Computed values

Calculations on SnHfS$_3$ in Pnma with r2SCAN+rVV10 yield an E$_{form}$ of -1.30 eV/atom.
Calculations on IrFeSb₆ in C2/m, No. 12 with r2SCAN+rVV10 yield an E$_{form}$ of -0.17 eV/atom.
Calculations on VTiO$_4$ in P2$_1$/c with r2SCAN+U yield an E$_{form}$ of -2.83 eV/atom.
Calculations on Ti$_2$P in I4/mmm with DFT (r2SCAN) yield an E$_{form}$ of -1.14 eV/atom.
Calculations on SnAsS$_3$ in R-3 with rVV10 yield an E$_{form}$ of -0.26 eV/atom.
With DFT (LDA), we obtain for Ag6S2Se in I4/mmm an E$_{form}$ of 0.01 eV/atom.
With DFT (r2SCAN), we obtain for LuSbO$_4$ in P2$_1$/c an E$_{form}$ of -2.57 eV/atom.
With DFT (r2SCAN), we obtain for ordered Zr$_{0.5}$Ti$_{1.5}$Rh in P4mm an E$_{form}$ of -0.62 eV/atom.
Calculations on Sr4SbBiO in I4mm with MACE-MPA-0 (machine-learned potential) yield an E$_{form}$ of -1.57 eV/atom.
With DFT (r2SCAN), we obtain for Al$_3$ZrSc$_5$ in P6$_3$/mcm an E$_{form}$ of -0.38 eV/atom.
Calculations on Y$_2$Gd$_2$CBr$_5$ in C2/m with r2SCAN+rVV10 yield an E$_{form}$ of -1.67 eV/atom.
With AM05, we obtain for ordered RbAgSe$_{0.5}$Te$_{0.5}$ in P-6m2 an E$_{form}$ of -0.63 eV/atom.
Calculations on VMo$_2$N in P6$_3$/mmc with SevenNet-0 (machine-learned potential) yield an E$_{form}$ of -0.19 eV/atom.
Calculations on HgLa$_2$O$_2$S$_2$ in P4$_2$/nmc with DFT (r2SCAN) yield an E$_{form}$ of -2.52 eV/atom.
Calculations on IrBiSe in P2$_1$3 with DFT (r2SCAN) yield an E$_{form}$ of -0.32 eV/atom.
With r2SCAN+rVV10, we obtain for MgGeS3 in C2/m an E$_{form}$ of -0.86 eV/atom.
With r2SCAN+U, we obtain for chromium antimonate in I-4m2 an E$_{form}$ of -1.89 eV/atom.
Calculations on AgCuNi$_8$ in P4/m with DFT (r2SCAN) yield an E$_{form}$ of 0.13 eV/atom.
With DFT (r2SCAN), we obtain for Al$_3$AuRh$_2$ in P4/mmm an E$_{form}$ of -0.86 eV/atom.
With MACE-MPA-0 (machine-learned potential), we obtain for Mo3Co in Pm-3n an E$_{form}$ of 0.05 eV/atom.
Calculations on Zn$_2$NiSr$_2$ in C2/m with DFT (r2SCAN) yield an E$_{form}$ of -0.14 eV/atom.
With DFT (r2SCAN), we obtain for LaPd2H3 in Cc an E$_{form}$ of -0.53 eV/atom.
Calculations on RhPd6Au in P4/mmm with DFT (r2SCAN) yield an E$_{form}$ of 0.00 eV/atom.
Calculations on ZnCr$_3$ in Pm-3n with DFT (r2SCAN) yield an E$_{form}$ of 0.11 eV/atom.
With DFT (r2SCAN), we obtain for Ir3Ge7 in Im-3m an E$_{form}$ of -0.23 eV/atom.
Calculations on InCd$_2$Cs$_3$Br$_8$ in P-3m1 with r2SCAN+rVV10 yield an E$_{form}$ of -1.40 eV/atom.
Calculations on BaGeS3 in P21/c with r2SCAN+rVV10 yield an E$_{form}$ of -1.35 eV/atom.
When Ni5Zr (F-43m) is measured, the formation enthalpy is -209.9 kJ/mol, or -0.3625 eV/atom (powder, calorimetry). Calculations on C15b Ni$_5$Zr with revPBE yield an E$_{form}$ of -0.32 eV/atom.
Calculations on PdNiPt$_2$Fe$_8$ in C2/m with PET-OMat-S (machine-learned potential) yield an E$_{form}$ of -0.05 eV/atom.
With DFT (r2SCAN), we obtain for TiAg$_4$S$_4$ in I-42m an E$_{form}$ of -0.57 eV/atom.
With DFT (r2SCAN), we obtain for Sr5Mn5O13 in P4/m an E$_{form}$ of -2.64 eV/atom.
With r2SCAN+rVV10, we obtain for MgYKCl$_6$ in P-31c an E$_{form}$ of -2.47 eV/atom.